With PET-OMat-S (machine-learned potential), we obtain for Cd3Se2Te [I4/mmm] a mean atomic volume of 25.5 Å^3/atom.

Experimentally, PbTe (Fm-3m) at ambient pressure has a volume of 33.90 Å³/atom (diffraction). Calculations on rock-salt lead monotelluride (at 1 GPa) with DFT (PBEsol) yield a mean atomic volume of 32.7 Å^3/atom.